Computed values

- antifluorite lithium telluride, +2.4% uniaxial strain along [111]: GLLB-SC hole mass (harmonic mean over directions) 0.531 m_e
- tetragonal Al5 Ti2 W1 in P4/mmm: GGA-PBEsol density 5.602 g/cm³, mean distance to the nearest neighbour 2.740 Å, lattice constant a 3.875 Å, lattice constant c 8.182 Å, mean distance from the W site to its 12 nearest neighbours 2.774 Å
- tetragonal Cu2 Mo1 Ru1 in P4/mmm: LDA volume 13 Å³ per atom
- Na2LiVF6 in C2/m: r²SCAN+U (remark: the magnetic order is undecided) largest atomic moment 1.53 μB, magnetisation 0.21 T, lead of parallel spins over the best other order 0.0 meV per magnetic atom
- orthorhombic Au3 Mg2 Pb1 Pr3 in Amm2: PBEsol, quasi-harmonic to first order mean linear thermal expansion from 300 to 1000 K by PBEsol 14.9 10⁻⁶/K, mean linear thermal expansion at 300 K by PBEsol 14.5 10⁻⁶/K, mean Grüneisen parameter at 300 K by PBEsol 1.85, thermal pressure coefficient at 300 K by PBEsol 3.11 MPa/K
- orthorhombic O4 V1 W1 in Cmmm: r²SCAN+U largest atomic moment 1.55 μB, magnetisation 0.53 T, lead of parallel spins over the best other order 5 meV per magnetic atom
- defect chalcopyrite mercury gallium selenide: r²SCAN+rVV10 Fröhlich coupling α of the electrons 0.51, binding of the electrons' large polaron 10.4 meV, Fröhlich coupling α of the holes 1.01, binding of the holes' large polaron 20.3 meV, mean energy of the longitudinal polar phonons 20 meV, static permittivity behind the polarons 12.3
- vacancy-ordered double perovskite cesium hexachlorotitanate, +1.6% biaxial strain in the (001) plane: PBE0 theoretical band gap 4.3 eV; vs experimental value: Cs2TiCl6 (Fm-3m): optical gap = 2.54 eV (film, optical absorption onset)
- rock-salt strontium telluride, at 0.5 GPa: HSE theoretical smallest direct gap 3.201 eV; vs experimental value: SrTe (Fm-3m) at ambient pressure: smallest direct gap = 3.6 eV (optical spectroscopy)
- rhombohedral Ca1 Rh3 Sc1 Si1 in R-3m: r²SCAN formation energy -0.9 eV per atom
- tetragonal potassium tetrafluoroborate in I-42m: GGA-PBE theoretical band gap 7.6 eV
- orthorhombic stannous sulfate in Pnma: r²SCAN+rVV10 (remark: without LO-TO splitting) highest zone-center phonon 1240 cm⁻¹